Measured properties

LiAlO2 (I41/amd, 16 atoms per cell, powder, diffraction) | experimental | volume of the conventional unit cell 125.4 Å³, or 7.84 Å³ per atom
C6H8O2N3Br (P21/c, 80 atoms per cell, 293 K, diffraction) | experimental | volume of the conventional unit cell 852.6 Å³, or 10.66 Å³ per atom
Cd5P3ClO12 (P63/m, 42 atoms per cell, diffraction) | experimental | volume of the conventional unit cell 521.8 Å³, or 12.42 Å³ per atom
PrRu4Sb12 (Im-3, 34 atoms per cell, single crystal) | experimental | volume of the conventional unit cell 796.6 Å³, or 23.43 Å³ per atom
KCuSe (P63/mmc, 6 atoms per cell, diffraction) | experimental | volume of the conventional unit cell 144.4 Å³, or 24.06 Å³ per atom
Ni(OH)2 (CdI2 type, P-3m1, Z = 1) | experimental | volume of the conventional unit cell 38.89 Å³, or 7.78 Å³ per atom
C14H8O6U (C2/m, Z = 2, 293 K, diffraction) | experimental | volume of the conventional unit cell 673.4 Å³, or 11.61 Å³ per atom
Ba7Nb4MoO20 (7H polytype, P-3m1, Z = 1, powder, 298 K, X-ray diffraction) | experimental | volume of the conventional unit cell 492.7 Å³, or 15.40 Å³ per atom
Ho2SeO2 (P-3m1, Z = 1, diffraction) | experimental | volume of the conventional unit cell 84.92 Å³, or 16.98 Å³ per atom
GaH12C4NCl4 (Pbcm, 88 atoms per cell, 180 K, diffraction) | experimental | volume of the conventional unit cell 1146 Å³, or 13.02 Å³ per atom
K3As (DO18, P63/mmc, Z = 2) | experimental | volume of the conventional unit cell 297.3 Å³, or 37.16 Å³ per atom
PrCd3P3 (P63/mmc, Z = 2, diffraction) | experimental | volume of the conventional unit cell 329.2 Å³, or 23.51 Å³ per atom
TiCo2Ge (Fm-3m, Z = 4, powder XRD) | experimental | volume of the conventional unit cell 196.2 Å³, or 12.26 Å³ per atom
H5C3Cl3O (P21/c, 48 atoms per cell, 200 K, diffraction) | experimental | volume of the conventional unit cell 663.4 Å³, or 13.82 Å³ per atom
Pu2C3 (Pu2C3 type, I-43d, 40 atoms per cell) | experimental | volume of the conventional unit cell 538.4 Å³, or 13.46 Å³ per atom
SnI4 (cubic, Pa-3, 40 atoms per cell, X-ray diffraction) | experimental | volume of the conventional unit cell 1843 Å³, or 46.07 Å³ per atom